Computed values

| compound | symmetry | system | functional | remark | result | experiment |
|---|---|---|---|---|---|---|
| Fr$_2$In$_2$(Te$_4$O$_{10}$)(TeO$_3$)$_2$ | #2 | - | DFT-r2SCAN | - | electrons per atom (filled shells, Te 5p) 2.0; band centre from the valence band top (filled shells, Te 5p) -3.93 eV; electrons per atom (filled shells, O 2p) 5.0; band centre from the valence band top (filled shells, O 2p) -2.26 eV | - |
| LaMg(100) on MgF$_2$(110) | - | - | r2SCAN+rVV10 | - | shortest distance across 2.48 Å; interface dipole -0.98 eV | - |
| pyrite-type CdS2 | Pa-3 | Cl on S's site, in the growth that favours it most | r2SCAN with HSE06 band edges | further charges may be stable | formation energy with Fermi level in mid gap 0.64 eV | - |
| Ba$_2$MgIn$_6$ | #164 | - | DFT-r2SCAN | - | width of hyperbolic range 0.00 eV; mean interband ε2 from 800 to 2500 nm 48 | - |
| ZrCoZn$_5$ | #123 | - | DFT-PBEsol | - | volume 15.3 Å³/atom | - |
| NaGeSbO$_5$ | #15 | - | DFT-r2SCAN | - | volume 12.3 Å³/atom | volume = 12.21 Å³/atom (diffraction) |
| BaZnO2 | P3121 | - | DFT-r2SCAN | - | mean linear thermal expansion (100 K) 5.2 ppm/K; mean linear thermal expansion (200 K) 8.4 ppm/K; mean linear thermal expansion (300 K) 9.8 ppm/K; mean linear thermal expansion (400 K) 10.4 ppm/K; mean linear thermal expansion (500 K) 10.8 ppm/K; mean linear thermal expansion (700 K) 11.1 ppm/K | - |
| NiGa$_5$ | #140 | - | DFT-r2SCAN | - | highest phonon frequency 279 cm-1; mean phonon frequency 138 cm-1; Debye temperature of the mean phonon frequency 266 K; widest phonon gap 12 cm-1; zero point energy 25.8 meV/atom; isochoric specific heat at 298 K 0.352 J/(g K) | - |
| iridium(IV) fluoride | #43 | - | DFT-r2SCAN | without LO-TO splitting | top optical phonon 683 cm-1 | - |
| Bi$_2$NiTcO$_6$ | #146 | - | DFT-HSE06 | - | calculated band gap 2.42 eV | - |
| V$_2$Pd | #129 | - | DFT-r2SCAN | - | elastic constant (C11) 234 GPa; elastic constant (C12) 133 GPa; elastic constant (C13) 139 GPa; elastic constant (C33) 216 GPa; elastic constant (C44) 56.3 GPa; elastic constant (C66) 71.7 GPa | - |
| europic fluoride | #62 | - | r2SCAN+D3 | - | energy of formation -4.03 eV/atom | formation enthalpy = -1619.2 kJ/mol (orthorhombic, 298 K) |
| TiPdAg | #129 | - | DFT-r2SCAN | - | field gradient Vzz (Ti) 2.56 ×10²¹ V/m²; field gradient's asymmetry (Ti) 0.00; quadrupole coupling size (Ti) 15.3 MHz; highest NQR line (Ti) 3.27 MHz; field gradient Vzz (Pd) -9.41 ×10²¹ V/m²; field gradient's asymmetry (Pd) 0.00 | - |
| Ba$_4$PdAu | #123 | - | DFT-r2SCAN | - | electrons per atom (filled shells, Ba 5p) 6.0; band centre from the Fermi level (filled shells, Ba 5p) -14.62 eV; electrons per atom (filled shells, Pd 4d) 9.7; band centre from the Fermi level (filled shells, Pd 4d) -2.90 eV; electrons per atom (filled shells, Au 5d) 9.8; band centre from the Fermi level (filled shells, Au 5d) -4.84 eV | - |
| RuRh$_3$ | #194 | - | DFT-HSE06 | - | calculated band gap 0.00 eV | - |
| VFe$_4$Ga | #12 | - | DFT-r2SCAN | - | resistivity times mean free path along worst axis 17.3 ×10⁻¹⁶ Ω m²; spin polarisation of current 55 % | - |
| Mg$_2$Rh | #139 | - | DFT-r2SCAN | - | plasma frequency 5.58 eV; rms Fermi velocity 8.19 ×10⁵ m/s; resistivity times mean free path 13.2 ×10⁻¹⁶ Ω m²; lowest plasma frequency 5.09 eV; highest plasma frequency 6.44 eV; resistivity times mean free path along best axis 10.7 ×10⁻¹⁶ Ω m² | - |
| ordered Hf$_{0.5}$Zr$_{0.5}$Ni$_2$ | #216 | - | TM | - | density of states within about 0.2 eV of the Fermi level 0.809 states/eV per atom | - |
| SrLaNO | #160 | - | DFT-r2SCAN | - | volume 18.1 Å³/atom | - |
| TlNi(CO$_3$)$_2$ | #148 | - | r2SCAN+U | - | distance to the next valence band of its spin 1.13 eV | - |
| Sc$_3$P$_2$ | #62 | - | DFT-r2SCAN | - | phonon energy below which half of the resistivity at 77 K lies 20 meV | - |
| Zr3Mo4 | I4/mmm | - | DFT-r2SCAN | - | plasma frequency 4.74 eV; rms Fermi velocity 4.29 ×10⁵ m/s; resistivity times mean free path 10.6 ×10⁻¹⁶ Ω m²; lowest plasma frequency 3.70 eV; highest plasma frequency 5.18 eV; resistivity times mean free path along best axis 8.52 ×10⁻¹⁶ Ω m² | - |
| TaN(10$\bar{1}$1) [P$\bar{6}$2m]/BaO$_2$(001) interface | - | - | r2SCAN+rVV10 with HSE06 band edges | this method failed a lab check: a barrier's change between two metals on one substrate | electron barrier 2.83 eV; hole barrier 1.03 eV | - |
| RaSrO$_2$ | #166 | - | DFT-r2SCAN | - | nearest neighbours (Sr–O) 2.64 Å; nearest neighbours (Ra–O) 2.81 Å | - |
| Hg$_2$ZnTe$_3$ | #9 | Hg-site vacancy (V$_\text{Hg}$), site 4a at 0 0.08 0, in the growth that favours it most | r2SCAN+rVV10 with HSE06 band edges | further charges may be stable | formation energy with Fermi level at valence band top (charge +2) 1.92 eV; formation energy with Fermi level at valence band top (charge 0) 1.38 eV; formation energy with Fermi level at valence band top (charge -2) 1.58 eV | - |
| Mg(BF4)F | C2/c | - | DFT-r2SCAN | - | calculated least direct gap 8.52 eV | - |
| cubic dizirconium carbide | - | - | DFT-r2SCAN | - | nearest neighbours (Zr–C) 2.29 Å | - |
| HgCd$_2$S$_3$ | #9 | free carriers (electrons) | r2SCAN+SOC | - | Seebeck coefficient at 300 K (doping 1e+18 per cm³) -222 μV/K; Seebeck coefficient at 300 K (doping 1e+19 per cm³) -77 μV/K; Seebeck coefficient at 300 K (doping 1e+20 per cm³) -23 μV/K | - |
| Ag$_2$HfTeO$_6$ | #225 | - | mBJ | - | calculated band gap 3.27 eV | - |
| Nb$_5$Ru | #123 | -0.8% uniaxial strain along [100] | DFT-r2SCAN | without LO-TO splitting | top optical phonon 251 cm-1 | - |
| BaCaIr$_2$N$_2$ | #115 | - | DFT-r2SCAN | - | plasma frequency 5.37 eV; rms Fermi velocity 8.46 ×10⁵ m/s; resistivity times mean free path 14.9 ×10⁻¹⁶ Ω m²; lowest plasma frequency 1.27 eV; highest plasma frequency 6.52 eV; resistivity times mean free path along best axis 10.3 ×10⁻¹⁶ Ω m² | - |
| Y$_2$Se$_2$S | #71 | - | r2SCAN+rVV10 shifted to the HSE06 gap | - | refractive index at long wavelengths 2.49; electronic permittivity 6.19; refractive index at 589 nm 2.71; birefringence at long wavelengths 0.070; birefringence at 589 nm 0.119; onset of direct absorption at 1 per μm 2.52 eV | - |